Simulation summary

tetragonal O4PY was studied in GGA-PBEsol, where its min. optical phonon freq. at Γ (imag. as negative) equals 112.2 cm-1, its orientation-averaged linear thermal expansion coefficient αL(300 K) equals 4.638 10⁻⁶/K, its in-plane (⊥ c) coefficient of linear thermal expansion at 300 K equals 4.356 10⁻⁶/K, its αc at 300 K equals 5.204 10⁻⁶/K, its mode-averaged Grüneisen parameter at T = 300 K equals 0.848 and its molar heat capacity at constant pressure and 300 K equals 100.62 J/(mol K). Experiment gives it a linear thermal expansion coefficient of 6.2 10⁻⁶/K (zircon, 293 to 1273 K, dilatometer), a linear thermal expansion coefficient of 5.7 10⁻⁶/K (zircon, 298 to 1273 K, dilatometer), a linear thermal expansion coefficient of 5.9 10⁻⁶/K (zircon, along c, 293 to 793 K, high-temperature XRD) and a heat capacity of 99.24 J/(mol K) (298.15 K, experimental value quoted from Gavrichev et al. 2010). Within GGA-PBEsol, FISr in P4/nmm, #129 is found to have a min. optical phonon freq. at Γ (imag. as negative) of 57.49 cm-1, an orientation-averaged linear thermal expansion coefficient αL(300 K) of 22.20 10⁻⁶/K, a mode-averaged Grüneisen parameter at T = 300 K of 0.580, a molar heat capacity at constant pressure and 300 K of 71.94 J/(mol K) and an entropy at 298.15 K of 116.97 J/(mol K). Pt in Fm-3m, #225 was studied in GGA-PBEsol, where its orientation-averaged linear thermal expansion coefficient αL(300 K) equals 8.245 10⁻⁶/K, its mode-averaged Grüneisen parameter at T = 300 K equals 2.570, its molar heat capacity at constant pressure and 300 K equals 25.78 J/(mol K) and its entropy at 298.15 K equals 40.69 J/(mol K). As measured, it has a linear thermal expansion coefficient of 8.9 10⁻⁶/K (293 K, selected literature value), a Grüneisen parameter of 2.54 (derived from expansion, compressibility and heat capacity), a heat capacity of 25.86 J/(mol K) (fcc, 298 K) and a standard entropy of 41.6 J/(mol K) (298.15 K, evaluated compilation). BaLuPt2 in Pmmn, #59 was studied in PBEsol, harmonic, where its ω_upper/ω_lower for the first phonon band gap (PBEsol, 1 if none) equals 1, its PBEsol zero-point energy equals 16.0 meV/atom and its PBEsol vibrational entropy S_vib at 298 K equals 195.6 J/(mol K). B2Co2Sm in I4/mmm, #139 was studied in PBEsol, harmonic, at constant volume, where its constant-volume heat capacity at 298 K (PBEsol, harmonic approximation) equals 96.5 J/(mol K). Within PBEsol, quasi-harmonic to first order, at constant pressure, C2MoZr in P63/mmc, #194 is found to have an isobaric heat capacity Cp at 300 K (PBEsol) of 71.2 J/(mol K). AsIn2N in P-4m2, #115 was studied in PET-OMAD-S (machine-learned potential), where its orientation-averaged linear thermal expansion coefficient αL(300 K) equals 3.638 10⁻⁶/K, its mode-averaged Grüneisen parameter at T = 300 K equals 0.514, its molar heat capacity at constant pressure and 300 K equals 89.00 J/(mol K) and its entropy at 298.15 K equals 124.24 J/(mol K). Within PET-OMAD-S (machine-learned potential), K4Li4S3Te in I4mm, #107 is found to have an orientation-averaged linear thermal expansion coefficient αL(300 K) of 29.00 10⁻⁶/K, a mode-averaged Grüneisen parameter at T = 300 K of 1.315, a molar heat capacity at constant pressure and 300 K of 284.6 J/(mol K) and an entropy at 298.15 K of 389.0 J/(mol K). Mg3PbS4 in Pm-3m, #221 was studied in PET-OMAD-S (machine-learned potential), where its orientation-averaged linear thermal expansion coefficient αL(300 K) equals 21.53 10⁻⁶/K, its mode-averaged Grüneisen parameter at T = 300 K equals 2.237, its molar heat capacity at constant pressure and 300 K equals 195.36 J/(mol K) and its entropy at 298.15 K equals 262.88 J/(mol K). Within GGA-PBEsol, LuNi2 Laves phase in Fd-3m, #227 is found to have a min. optical phonon freq. at Γ (imag. as negative) of 117.7 cm-1, an orientation-averaged linear thermal expansion coefficient αL(300 K) of 11.61 10⁻⁶/K, a mode-averaged Grüneisen parameter at T = 300 K of 1.779, a molar heat capacity at constant pressure and 300 K of 73.68 J/(mol K) and an entropy at 298.15 K of 104.94 J/(mol K). BiCa4ITe2 in Cmmm, #65 was studied in a learned potential, harmonic, at constant volume, on a structure that the potential relaxed and DFT didn't, where its constant-volume heat capacity CV at 298 K (MLIP, harmonic approximation) equals 193.6 J/(mol K). Within PBEsol+DMFT at 600 K with a fixed double counting, CoFeS4 in P21/c, #14 (double counting: fixed, kelvin: 600) is found to have a magnetic-ion character at the poorer band edge in DMFT, set to 0 if gapless or if a wide band determines the gap of 0.0 % and an electronic heat capacity coefficient by DMFT of 30.6 mJ/(mol K²).